Simulation summary

crystal & space group & system & functional & result & measured \\
\hline
W5Si3-type pentavanadium trisilicide & - & - & RPBE & mean atomic volume 13.3 Å³/atom & volume = 13.21 Å³/atom (diffraction) \\
CoFe$_{5}$ (110) & Cmmm, No. 65 & terminated by a half layer of Fe over Fe, Fe and Co & r2SCAN & Fe magnetic moment (topmost sites, within atomic spheres) 3.12 μB; Co magnetic moment (topmost sites, within atomic spheres) 1.94 μB & - \\
Ca6SnSiO2 & P4/mmm & P4/mmm order with 67% unlike pairs & mBEEF & computed E$_{g}$ 0.36 eV & - \\
Ca$_{2}$O$_{6}$TiW & P2$_{1}$/c, No. 14 & - & r2SCAN+U & ΔE$_{hull}$ 51 meV atom⁻¹; calculated density 5.83 g/cm^3 & - \\
Cr2VS4 & C2/m & - & r2SCAN & absolute value of the nuclear quadrupole coupling constant of vanadium 1.62 MHz; highest ν$_{NQR}$(V) 0.312 MHz & - \\
Na3RhAu2Sn3 & P-62m & - & r2SCAN & mean atomic volume 21.3 Å³/atom & - \\
Al4CO4 & Cmc21 & - & GW (G0W0@r2SCAN) & computed lowest direct bandgap 6.39 eV; quasiparticle residue at the top of the valence band 0.80; quasiparticle renormalization factor Z at the CBM 0.85 & - \\
P$_{2}$S$_{6}$Zr & P4$_{2}$/m, No. 84 & holes & HSE06 with spin–orbit coupling & thermoelectric power (TEP) at 900 K with doping of 1e+18 per cubic centimetre 730 μV K⁻¹; thermoelectric power (TEP) at 900 K with doping of 1e+19 per cubic centimetre 532 μV K⁻¹; thermoelectric power (TEP) at 900 K with doping of 1e+20 per cubic centimetre 334 μV K⁻¹; thermoelectric power (TEP) at 900 K with doping of 1e+21 per cubic centimetre 142 μV K⁻¹ & - \\
Ba$_{2}$Bi$_{2}$O$_{2}$S$_{3}$ & C2/m, No. 12 & - & r2SCAN with spin–orbit coupling & intrinsic σ/τ along the most conductive axis at 900 K 0.0023 ×10¹⁸ per Ω m s; relaxation-time-normalized conductivity at 900 K (undoped, second-highest principal value) 0.00085 ×10¹⁸ per Ω m s; undoped conductivity-to-relaxation-time ratio in the third most conductive principal direction at 900 K 0.00023 ×10¹⁸ per Ω m s & - \\
BaCu$_{2}$Ge$_{3}$O$_{9}$·H$_{2}$O & Cmcm, No. 63 & - & r2SCAN+U & shortest O–H bond length 0.99 Å; shortest Ge–O bond length 1.75 Å; shortest Cu–O bond length 1.93 Å; shortest Ba–O bond length 2.79 Å & - \\
Cl$_{9}$Cs$_{3}$Pb$_{2}$ & P-3m1, No. 164 & - & r2SCAN+rVV10 & Bader volume averaged over Cs sites 38.2 Å3; Bader volume averaged over Pb sites 19.2 Å3; Bader volume averaged over Cl sites 32.5 Å3 & - \\
WN & Pm-3m & - & r2SCAN & dimensionless electron–phonon coupling (EPC) strength λ 0.56; relative contribution of the three lowest phonon branches to λ 31 %; critical temperature for superconductivity 2.4 K; T$_{c}$ (anisotropic) 3.1 K; critical temperature T$_{c}$ estimated with McMillan's equation 2.8 K; Tc (Allen-Dynes) 2.8 K & - \\